DFT results

Within PBEsol, monoclinic Mg₆ZnO₇ (magnesium zinc oxide) in #12 (+1% biaxial strain in the (100) plane) is found to have a hole conductivity effective mass (directional harmonic mean) of 1.348 m_0, an energy difference ΔE with respect to the unstrained lattice of 1.986 meV per atom and a mean in-plane normal stress in the tension-positive convention of 3.656 GPa.
Within r²SCAN+rVV10, monoclinic thallium antimony sulfide in #15 is found to have a net magnetic moment μ of 0.00 μB/atom.
La4P3 in I-43d was studied in PBEsol, where its formation energy equals -1.38 eV atom⁻¹.
Within r²SCAN+rVV10, TlLaBr6 in R3 is found to have an exfoliation energy of 10.8 meV Å⁻².
KFeNiAs2 in Pmma was studied in r2SCAN, where its crystal density equals 4.82 g/cm^3, its E_coh equals 3.60 eV atom⁻¹ and its density of states at the Fermi level equals 0.32 per eV per atom.
rhombohedral Ac₂AsTe in #166 was studied in PBEsol, where its crystal density equals 8.02 g/cm^3 and its density of states at the Fermi level equals 0.41 per eV per atom.
rhombohedral NaInSe₂ (sodium indium selenide) in #166 (-1.2% biaxial strain in the (0001) plane) was studied in PBEsol, where its C33 equals 65.81 GPa, its C44 equals 23.44 GPa, its energy difference ΔE with respect to the unstrained lattice equals 2.638 meV per atom, its mean in-plane normal stress in the tension-positive convention equals -1.291 GPa, its VRH Poisson's ratio equals 0.256 and its isotropic aggregate V_P equals 3.928 km s⁻¹.
1212-type Cu₂YBa₂TlO₇ was studied in r2SCAN, where its net magnetic moment μ equals 0.00 μB/atom.
Within r2SCAN, rhombohedral aluminium oxyhydroxide in #160 is found to have a net magnetic moment μ of 0.00 μB/atom.
Within PBE, tetragonal intermetallic YAu₈In in #83 is found to have a crystal density of 15.36 g/cm^3, a formation energy ΔE_cp relative to the most competing phases of 13 meV per atom, an E_coh of 3.42 eV atom⁻¹ and a density of states at the Fermi level of 0.36 per eV per atom.
Within r2SCAN, hexagonal NH₄NiCl₃ in #173 is found to have a largest site-resolved magnetic moment of 1.60 Bohr magnetons, a magnetic polarization J of 0.00 T and an energy of the lowest non-ferromagnetic order relative to the ferromagnetic state of -2 meV per magnetic atom.
ScIn3O6 in R3 was studied in a calculation of effective masses (r²SCAN on HSE06's structure, without spin-orbit coupling), where its hole effective mass in the lightest direction equals 2.78 m_0, its hole effective mass in the heaviest direction equals 4.36 m_0, its energy separation between the highest and second-highest valence bands at the VBM k-point equals 0.22 eV, its minimum energy separation to the next conduction band for states near the CBM equals 2.76 eV and its smallest separation ΔE_min to the next band for near-edge hole states equals 0.00 eV.
Within GW (G₀W₀@PBE), cubic STO (+1.5% biaxial strain in the (001) plane, other dimensions held) is found to have a theoretical minimum direct band gap of 3.568 eV. In the lab, unstrained SrTiO3 (perovskite, Pm-3m) shows a smallest direct gap of 3.75 eV (ellipsometry).
The (100) surface of rock-salt YN in Fm-3m was studied in PBE, where its surface energy equals 0.98 J/m2.
rhombohedral intermetallic Li₃In₂ in #166 was studied in RPBE, where its density of states N(E) averaged over approximately E_F ± 0.2 eV equals 0.224 states/eV per atom.
CaMgP2Se6 in R3 was studied in HSE06+D3, where its theoretical electronic band gap equals 3.08 eV.
hexagonal nickel monosulfide was studied in r2SCAN, where its mean atomic volume equals 13.2 Å³/atom. As measured, it has a volume of 13.60 Å³/atom (diffraction).
Within r²SCAN+rVV10, monoclinic lead metavanadate in #12 is found to have a crystal density of 5.45 g/cm^3, a formation energy ΔE_cp relative to the most competing phases of 12 meV per atom and an E_coh of 5.67 eV atom⁻¹. In experiments on PbV2O6 (Pnma), the density is 5.88 g/cm³.
Within r²SCAN+rVV10, hexagonal Th₃La₂Si₃C in #193 (remark: the magnetic order is undecided) is found to have a net magnetic moment μ of 0.05 μB/atom.
Within r²SCAN+rVV10, triclinic TlGaSn₂Se₆ (thallium gallium tin selenide) in #1 is found to have a formation energy of -0.51 eV atom⁻¹.
Within G0W0 with spin-orbit coupling, monoclinic Bi₃KO₄F₂ in #8 is found to have a theoretical electronic band gap of 3.57 eV.
Within r²SCAN+rVV10 with independent particles and HSE06's gap, rhombohedral ZrHg₃Te₂Br₆ in #166 is found to have an ion-clamped dielectric constant within the independent-particle approximation (IPA) of 5.38, a V_d of 9.9, a polarization-dependent absorption edge shift of 0.06 eV and an abs. coeff. (589 nm) of 0.00 per μm.
Within LDA, cubic Al₄Sb₃As in #215 is found to have a bulk modulus B of 60 GPa.
anatase titania was studied in r2SCAN, where its hole conductivity effective mass (directional harmonic mean) equals 1.465 m_0. When it is measured, the hole mass is 0.8 m_e (anatase).